{"compound": "Mo₈CrW", "space_group": "P1̄, no. 2", "method": "PET-OMat-S (machine-learned potential)", "enthalpy of formation [eV/atom]": 0.03}
{"compound": "Sr2FeScO5", "space_group": "Cmc21", "method": "HSE", "largest magnitude of the magnetisation integrated over one Fe-centred atomic sphere [μB]": 3.76, "largest magnitude of the magnetisation integrated over one O-centred atomic sphere [μB]": 0.21}
{"compound": "SrFeCoP₂", "space_group": "I4̄m2, no. 119", "method": "r²SCAN", "bulk modulus B0 [GPa]": 104}
{"compound": "RbYGeSe3", "space_group": "P21/m", "method": "r2SCAN+rVV10 shifted to the HSE06 gap", "computed onset energy in excess of the band gap Eg [eV]": 0.14, "direct absorption onset at α = 10 μm⁻¹ [eV]": 2.28, "α at 589 nm (direct transitions only) [per μm]": 2.8, "η_max of an ideal 0.5 μm thick solar cell (direct transitions only) [%]": 25.9}
{"compound": "monoclinic AgO", "method": "r2SCANh", "cell volume per atom [Å^3/atom]": 13.5, "observed": "volume 13.33 Å³/atom (diffraction)"}
{"compound": "Cu₂GeTe₃ (010)/AgScO₂ (011̄2) stack", "method": "r2SCAN+rVV10", "remark": "this method failed a lab check: work of separation", "work of separation (WoS) [J m-2]": 0.42}
{"compound": "Cr₄GeSe₈", "space_group": "F4̄3m, no. 216", "system": "at 600 kelvin", "method": "r²SCAN", "wavenumber below which vibrational modes carry 50% of the heat current [1/cm]": 37, "wavenumber below which vibrational modes carry 90% of the heat current [1/cm]": 74}
{"compound": "Si2N2O", "space_group": "Cmc21", "system": "O on N's site next to a vacancy of N", "method": "r²SCAN", "metastable ε(+2/+1) − Ev [eV]": 1.33, "metastable ε(+1/0) − Ev [eV]": 1.27}